Computed values

ScPdCuIn [F-43m] / DFT-r2SCAN / average volume per atom: 16.9 Å^3/atom
Al3BSb4 [R3m] / r²SCAN+rVV10 / average volume per atom: 26.5 Å^3/atom
hexagonal CsCuCl₃ [P6₁22] / r²SCAN+rVV10 / average volume per atom: 26.4 Å^3/atom; vs experimental value: volume = 26.94 Å³/atom (diffraction)
EuCmO₄ [R-3m] / DFT-r2SCAN / average volume per atom: 13.2 Å^3/atom
Ba1 F6 Sc1 [R-3m] / DFT-r2SCAN / average volume per atom: 15.1 Å^3/atom
Au3 Cu4 Rh1 [I4/mmm] / DFT-r2SCAN / average volume per atom: 14.0 Å^3/atom
Cl1 N3 Pa2 [C2/m] / r²SCAN+rVV10 / average volume per atom: 17.3 Å^3/atom
BaPdRuSi2 [I-4m2] / rMS-RPBEl / average volume per atom: 21.0 Å^3/atom